{"formula": "AlSiO3", "sg": "P-31m", "xc": "r2SCAN", "Si–O nearest-neighbor distance [angstrom]": 1.66, "Al–O nearest-neighbor distance [angstrom]": 1.89}
{"formula": "hexagonal InGaO3", "case": "substitutional chlorine impurity at the oxygen site, Wyckoff 4f, x = 1/3, y = 2/3, z = 0.09", "xc": "HSE06", "(0/+) thermodynamic transition level above the valence band edge [eV]": 3.25, "(0/+) thermodynamic transition level below the conduction band edge [eV]": 0.02}
{"formula": "Cu2 Hf1 Zn10", "sg": "Fmmm", "xc": "r2SCAN", "magnitude of the Cu quadrupole coupling constant [MHz]": 8.10, "highest Cu NQR frequency [MHz]": 4.58}
{"formula": "Fm-3m K2O(110) on P63/mmc GaS(0001)", "xc": "r²SCAN+rVV10", "W_sep [J/m²]": 0.32, "minimum interfacial distance [angstrom]": 3.18, "interfacial dipole [eV]": -1.43}
{"formula": "Er1 Si1", "sg": "Cmcm", "xc": "r2SCAN", "lightness in the CIE L*a*b* color space": 71, "a*": 1, "color parameter b*": -3, "CIE 1976 a,b chroma": 3}
{"formula": "Ga1 Ir2 Si1 Sr1", "sg": "P4/nmm", "xc": "r2SCAN", "atomic volume [Å^3/atom]": 18}
{"formula": "Au1 Pt1 Zr4", "sg": "P4/mcc", "xc": "r2SCAN", "compression modulus [GPa]": 135}
{"formula": "melt-quenched amorphous Al2O3-P2O5-SiO2-B2O3 (19.8 mol% SiO2, 12.6 mol% P2O5 and 6.3 mol% B2O3, balance Al2O3)", "xc": "r²SCAN with HSE06's shift", "remark": "a learned potential made the glass", "calculated optical band gap (Tauc) [eV]": 6.298, "optical constant n at 633 nm": 1.582}
{"formula": "TlClO3", "sg": "R3m", "xc": "r2SCAN", "powder SHG coefficient [pm/V]": 2.22, "maximum second-order NLO coefficient d for co-polarized fundamental and SH waves [pm/V]": 3.16, "nonlinear optical Miller delta δM [pm/V]": 0.202}
{"formula": "orthorhombic SrPbO3", "xc": "r2SCAN", "r2SCAN Eg w/o SOC [eV]": 1.00, "measured": "band gap 1.76 eV (optical)"}
{"formula": "Au1 I2 O2 Rb7", "sg": "Imm2", "xc": "r²SCAN+rVV10", "average Bader volume of Rb [Å3]": 30.9, "average Bader volume of Au [Å3]": 49.2, "average Bader volume of O [Å3]": 25.7, "average Bader volume of I [Å3]": 62.0}
{"formula": "Al1 Li1 S4 Si1", "sg": "Pc", "xc": "r²SCAN+rVV10", "mass density [g/cm3]": 2.20, "decomposition energy ΔEd (compound minus competing phases) [meV per atom]": 30, "atomisation energy per atom [eV atom⁻¹]": 4.35}
{"formula": "Ga1 S1", "sg": "P-6m2", "xc": "r²SCAN+rVV10", "electron occupation of the 4s subshell per gallium atom": 1.0, "DOS-weighted average of E − E_VBM over occupied Ga 4s states [eV]": -6.97, "electron occupation of the 4p subshell per gallium atom": 1.8, "electron occupation of the 3p subshell per sulfur atom": 4.5, "DOS-weighted average of E − E_VBM over occupied S 3p states [eV]": -3.45}
{"formula": "C2H6N4O4PRb", "sg": "Fdd2", "xc": "HSE06", "calculated minimum direct band gap [eV]": 7.03, "calculated fundamental gap including spin–orbit effects [eV]": 7.03}
{"formula": "Ca2 La1 Pa1 Se6", "sg": "R3", "xc": "r²SCAN+rVV10", "in-plane (ab) hole effective mass [mₑ]": 3.5, "c-axis hole effective mass [mₑ]": 3.2}
{"formula": "film of CoAl (110) on VN (001) (rock salt structure)", "xc": "r²SCAN+rVV10", "W_sep [J/m²]": 2.02, "work of adhesion (limited to the metal's work of cohesion) [J/m²]": 2.02, "wetting angle [deg]": 104, "equilibrium interfacial distance d0 [angstrom]": 1.55}
{"formula": "Au1 Ba1 Sn3", "sg": "I4mm", "xc": "r2SCAN", "Ba 5d contribution to N(EF) in states per eV per Ba atom": 0.15, "Au 5d contribution to N(EF) in states per eV per Au atom": 0.047, "Sn 5s contribution to N(EF) in states per eV per Sn atom": 0.040, "Sn 5p contribution to N(EF) in states per eV per Sn atom": 0.25}
{"formula": "Au1 Ga1 Sc1 Ti1", "sg": "P4mm", "xc": "HSE06", "compression modulus [GPa]": 114}
{"formula": "H6 Li2 Pt1", "sg": "Fm-3m", "xc": "LDA", "calculated min. direct gap [eV]": 4.273}
{"formula": "Ca2 Cu1 Ge3", "sg": "Pmm2", "xc": "r2SCAN", "ħω_p (intraband, unscreened) [eV]": 3.19, "smallest principal Drude plasma energy ħω_p [eV]": 2.81, "position of the lowest plasmon resonance [eV]": 14.20, "solar absorptivity of the opaque material [%]": 55, "energy width ΔE of the hyperbolic window [eV]": 0.00}
{"formula": "Pt3 Rh1", "sg": "I4/mmm", "xc": "r2SCAN", "atomic volume [Å^3/atom]": 15}
{"formula": "Ni9 Si2 Sn1", "sg": "P4/mmm", "xc": "r2SCAN", "N(EF) with SOC [per eV per atom]": 0.42}
{"formula": "PbFCl-type SrClF", "case": "evaluated at temperature T = 300 K", "xc": "r2SCAN", "cubic-to-harmonic force ratio in percent at classical thermal displacements": 18, "percentage share of four-phonon interactions in the scattering of heat-conducting phonons": 10, "wave-like tunneling share of κL in percent": 5}
{"formula": "Ba3 Pt1 Sr1", "sg": "C2/m", "xc": "r²SCAN+rVV10", "principal component of the electric field gradient at the strontium site [×10²¹ V/m²]": -3.78, "Sr quadrupolar asymmetry parameter ηQ": 0.01, "magnitude of the Sr quadrupole coupling constant [MHz]": 27.9, "highest Sr NQR frequency [MHz]": 4.65}